First-principles data

ZrTaN3(001) surface (Pnma, No. 62) / r2SCAN / surface energy σ: 1.90 J m⁻²
NaCdPO4 (I-4, No. 82), +1.5% biaxial strain parallel to (100) / PBEsol / V/N: 15.7 Å³/atom; vs lab value: unstrained NaCdPO4 (Pna21): volume = 12.71 Å³/atom (diffraction)
SrMgCuGe2 (I-4m2, No. 119) / r2SCAN (remark: metallic, and in good metals electrons carry most of the heat) / B/G: 1.39 / vl: 4.89 km s⁻¹ / transverse speed of sound: 2.97 km s⁻¹ / average speed of sound: 3.28 km s⁻¹ / Debye temp.: 356 K / minimum phonon thermal conductivity: 0.80 W/(m K)
Ca2RhIr3Ge4 (P-4m2, No. 115) / r2SCAN / first-neighbor distance r(Ir–Ge): 2.46 Å / first-neighbor distance r(Rh–Ge): 2.47 Å / first-neighbor distance r(Ca–Ir): 3.22 Å
BiVO(PO4) (P-1, No. 2) / r²SCAN+U / second-order elastic constant C45: 20.4 GPa / second-order elastic constant C46: 2.4 GPa / second-order elastic constant C56: 11.4 GPa
YIr2Sn2 (P4/nmm) / r2SCAN / free-carrier plasma frequency: 3.69 eV / Fermi-surface rms average of vF: 4.60 ×10⁵ m/s / ρ·λ: 18.2 ×10⁻¹⁶ Ω m² / lowest free-carrier plasma energy: 2.43 eV / maximum plasma frequency: 4.17 eV / figure of merit ρλ along the optimal transport axis: 14.4 ×10⁻¹⁶ Ω m²
KMnVCl6 (P312, No. 149) / HSE06 / max abs(m) in Mn atomic spheres: 4.50 μ_B / max abs(m) in V atomic spheres: 1.76 μ_B
MnOAt2 (C2/m, No. 12) / r²SCAN+U+rVV10 / Mn magnetic moment: 3.21 μ_B
C28H16Cu2F8N2O10 (P-1, No. 2) / r²SCAN+rVV10 / effective mass of holes at 6° to the b-axis: 8.5 m₀ / hole effective mass at 9 degrees from the crystallographic a direction: 48 m₀
W2MoN6 (Cmcm, No. 63) / r2SCAN / ρ: 10.65 g cm⁻³ / decomposition energy (negative if stable): 80 meV per atom / atomization energy per atom: 5.97 eV/atom
PdF4 (010) (Fdd2) grown on BiOCl (001) (P4/nmm) / r²SCAN+rVV10 / work of separation per unit area: 0.297 J m⁻² / shortest interfacial contact distance: 2.70 Å / interface dipole: 2.27 eV
WMoO4 (Cmmm, No. 65) / PBEsol+U / high-frequency dielectric constant ε∞: 7.59 / vibrational part of the static dielectric constant: 15.2 / index of refraction: 2.76 / Δn: 0.768 / reflectivity below the band gap: 0.219 / clamped-ion polarisability: 11.5 Å³ per formula unit
ordered Ta0.5Nb0.5Co2 (P-6m2, No. 187) / MACE-MPA-0 (machine-learned potential) / compression modulus: 217 GPa
CsNa2AlSb2 (Ibam, No. 72) / r²SCAN+rVV10 / average Bader volume per Cs atom: 43.0 Å³ / average Bader volume per Na atom: 11.4 Å³ / average Bader volume per Al atom: 11.7 Å³ / average Bader volume per Sb atom: 62.5 Å³
K2Pb2S3 (C2/m) / r2SCAN / E_form: -0.94 eV/atom
VFe2Be (Fm-3m), (311) surface / r2SCAN / vacuum work function: 4.10 eV
CeSnOS2 (P4/nmm, No. 129) / r2SCAN / absolute local spin moment on Ce including SOC: 0.58 μ_B / total spin moment M_spin with spin–orbit coupling (SOC): 0.60 μB per formula unit
SrGeF6 (Fm-3m, No. 225), electrons / r²SCAN with spin–orbit coupling / absolute Seebeck coefficient S(T = 900 K) at doping level N = 1e+18 cm⁻³: -580 uV/K / absolute Seebeck coefficient S(T = 900 K) at doping level N = 1e+19 cm⁻³: -382 uV/K / absolute Seebeck coefficient S(T = 900 K) at doping level N = 1e+20 cm⁻³: -194 uV/K / absolute Seebeck coefficient S(T = 900 K) at doping level N = 1e+21 cm⁻³: -59 uV/K
WMoSe2Te2 (Cm) / rVV10 / hole effective mass mh* harmonically averaged over directions: 1.487 m₀ / Hill shear modulus: 26.57 GPa / VRH-averaged elastic modulus E: 66.07 GPa / Poisson's ratio (Hill): 0.243
C10H15CaNO9P2 (P-1, No. 2) / r²SCAN+rVV10 / carbon 2p occupation number per atom: 2.8 / carbon 2p band centre (filled states only, valence band top at zero): -4.33 eV / phosphorus 3p occupation number per atom: 1.3 / phosphorus 3p band centre (filled states only, valence band top at zero): -4.73 eV / oxygen 2p occupation number per atom: 5.0 / oxygen 2p band centre (filled states only, valence band top at zero): -2.59 eV
NaIn(TeO3)2 (Pbca) / HSE06 / E_form: -1.31 eV/atom
Na3LiU3S8 (R-3m, No. 166) / r²SCAN shifted to the HSE06 gap / RI (long-wavelength limit): 2.38 / high-frequency dielectric constant ε∞: 5.66 / refractive index n (λ = 589 nm): 2.80 / birefringence in the long-wavelength limit: 0.449 / birefringence value (Δn) at λ = 589 nm: 0.934 / direct absorption edge (α = 1 μm⁻¹): 2.36 eV
TaMoCo4 (P-3m1, No. 164) / r2SCAN / ρ: 11.3 g cm⁻³
NiCo2F6 (P42/mnm, No. 136) / r²SCAN+U / compression modulus: 119 GPa
KNa2VO4 (I-42m, No. 121) / vdW-DF3-opt2 / second-order elastic constant C33: 43.95 GPa / second-order elastic constant C44: 20.96 GPa / Poisson's ratio (Hill): 0.320 / longitudinal acoustic velocity (polycrystalline average): 5.038 km s⁻¹ / polycrystalline transverse sound velocity: 2.594 km s⁻¹ / ΘD (elastic): 350.3 K
Ni5Ir4 (I4/mmm, No. 139) / r2SCAN / modulus of elasticity in shear: 131 GPa / Young's modulus of elasticity: 338 GPa / Poisson's ratio σ: 0.29 / ρ: 15.9 g cm⁻³ / bulk modulus (K): 261 GPa / universal anisotropy index (5G_V/GR + KV/KR − 6): 0.51
FeCo2 (I4/mmm) / r2SCAN / DOS(EF): 0.62 per eV per atom
UCoGe (Pnma) / r2SCAN / average Bader charge of U: 1.36 e / average Bader charge of Co: -0.50 e / average Bader charge of Ge: -0.86 e
AcTe2 (P21/c, No. 14) / r²SCAN+rVV10 / compression modulus: 51 GPa
Ti6Ru6AsP5 (P-62m), spin-orbit: if heavy / linear response in r²SCAN / electron-phonon coupling constant λ: 2.13
DyBi2O4I (P4/mmm), holes / HSE06 / maximum S²σ/τ at room temperature: 17 ×10¹⁰ W/(m K² s) / maximum S²σ/τ at 600 K: 34 ×10¹⁰ W/(m K² s) / maximum S²σ/τ at 900 K: 58 ×10¹⁰ W/(m K² s)
Pr2Co2Al(013) surface (Immm, No. 71) / r2SCAN / vacuum work function: 3.30 eV